DFT results

| Crystal | Space group | System | Method | Result | experiment |
|---|---|---|---|---|---|
| AlC8Cl6Rb3 | P1 | - | r²SCAN+rVV10 | calculated band gap 0.13 eV | - |
| HfNiGe (hafnium nickel germanide) | F-43m | - | PET-OMAD-S (machine-learned potential) | bulk modulus B0 146 GPa | - |
| HfWMoC2 (hafnium tungsten molybdenum carbide) | R3m | same cell size and shape as TiWMoC2 | GGA-PBEsol | DOS within ~0.2 eV of EF 0.618 states/eV per atom; Drude plasma energy ħω_p averaged over directions 4.711 eV; Drude ħω_p (ab-plane component) 4.319 eV; bare c-axis plasma frequency ωp,c 5.411 eV; ⟨ρλ⟩ (orientational average) 8.986 10⁻¹⁶ Ω m²; ρλ figure of merit for basal-plane transport 10.18 10⁻¹⁶ Ω m² | - |
| In2ScN3 (indium scandium nitride) | P-3m1 | - | GGA-PBEsol | volume per atom 12.0 Å³ per atom | - |
| PbZrF8 (lead zirconium fluoride) | Pc | - | r²SCAN | formation energy from the elements -3.04 eV atom⁻¹ | - |
| MoSi (molybdenum silicide) | P4/nmm | - | r²SCAN | ρ 7.40 g/cm^3; energy relative to the most stable decomposition products 57 meV atom⁻¹; E_coh per atom 5.52 eV atom⁻¹; density of states at the Fermi energy 0.30 per eV per atom | - |
| niobium pentaiodide (NbI5) | P63/mmc | - | optB86b-vdW | ρ 4.32 g/cm^3; energy relative to the most stable decomposition products 98 meV atom⁻¹ | NbI5 (monoclinic, P21/c): density = 5.29 g/cm³ (calculated from X-ray cell) |
| indium(III) phosphide (InP) | - | uniaxial strain ∥ [110]: +1.2% | GGA-PBEsol | volume per atom 25.5 Å³ per atom | unstrained InP (F-43m): volume = 25.27 Å³/atom (diffraction) |